{"compound": "fcc silver(100) grown on hexagonal molybdenum mononitride (101̄0)", "method": "r²SCAN+rVV10", "separation work [J/m²]": 2.05, "shortest film–substrate distance [Å]": 2.16, "contact potential difference (CPD) [eV]": -0.11}
{"compound": "TiAg2", "space_group": "P4/nmm", "method": "r2SCAN", "titanium 3d occupation number per atom": 2.9, "Ti 3d-band center vs. EF (occupied states) [eV]": -1.27, "silver 4d occupation number per atom": 9.8, "Ag 4d-band center vs. EF (occupied states) [eV]": -4.86}
{"compound": "Ca₂WO₅", "space_group": "Pnma, No. 62", "method": "r2SCAN", "mean atomic volume [Å3/atom]": 13}
{"compound": "X2-LSO", "method": "r2SCAN", "rigidity modulus [GPa]": 68, "tensile modulus [GPa]": 169, "measured": "shear modulus = 71 GPa (polycrystal, 295 K, impulse excitation), Young's modulus = 176 GPa (polycrystal, 295 K, impulse excitation)"}
{"compound": "In₂SnS", "space_group": "I4̄2d, No. 122", "system": "at 300 kelvin", "method": "r²SCAN+rVV10", "frequency ω at which the normalized cumulative κL of 100 nm grains reaches 50% [cm^-1]": 37, "frequency ω at which the normalized cumulative κL of 100 nm grains reaches 90% [cm^-1]": 107}
{"compound": "Y₄AuGa₃", "space_group": "Pmm2, No. 25", "method": "r2SCAN", "ΔEf [eV atom⁻¹]": -0.8}
{"compound": "Ra2PbTiO6", "space_group": "Amm2", "method": "r2SCAN", "ΔEf [eV atom⁻¹]": -2.6}
{"compound": "NpSe₄Br₆", "space_group": "P1̄, No. 2", "method": "HSE06", "computed band-gap energy [eV]": 1.2}
{"compound": "Y3Mg3RhCu2", "space_group": "P-62m", "method": "r2SCAN", "wavelength of the dip in reflectivity [nm]": 420, "R_min at the reflectivity dip [%]": 45}
{"compound": "CaSnS₃", "space_group": "R3̄, No. 148", "method": "HSE06", "computed band-gap energy [eV]": 2.7, "measured": "CaSnS3 (orthorhombic, Pnma): band gap = 1.72 eV (film)"}
{"compound": "Zn₂Mn(PO₄)₂", "space_group": "P2₁/c, No. 14", "system": "at 600 kelvin", "method": "r²SCAN+U", "frequency ω at which the normalized cumulative κL of 100 nm grains reaches 50% [cm^-1]": 53, "frequency ω at which the normalized cumulative κL of 100 nm grains reaches 90% [cm^-1]": 236}
{"compound": "SrMgO₂(100)", "space_group": "Pnma, No. 62", "system": "terminated by Mg (out of SrMg) over half a layer of O, Sr (out of SrMg), O, O, SrMg, 2 O, SrMg and O", "method": "r2SCAN", "outward relaxation of surface Mg atoms relative to the slab center [Å]": -0.22}